First-principles data

Eu3Pd2Sn2 (#57); DFT (r2SCAN); calculated band gap: 0.00 eV
La2Zn3Ge (Pmm2); DFT (r2SCAN); calculated band gap: 0.00 eV
LaNiO3 (010) surface (#15), 5.4 Å thin film; hybrid DFT (HSE06) (remark: doubtful); calculated band gap: 1.26 eV; vs expt.: bulk LaNiO3 (R-3c): band gap 0 eV (a metal, no gap)
SmBiW2O9 (#62); hybrid DFT (HSE06) (remark: 4f levels left out); calculated band gap: 4.40 eV
Cs2LiMoCl6 (#166); hybrid DFT (HSE06); calculated band gap: 3.61 eV
ScZrPSe (#160); HISS; calculated band gap: 0.00 eV
Ba2NpHfO6 (C2/m); DFT (r2SCAN); calculated band gap: 1.76 eV
HfZrRe4 (#216); hybrid DFT (HSE06); calculated band gap: 0.00 eV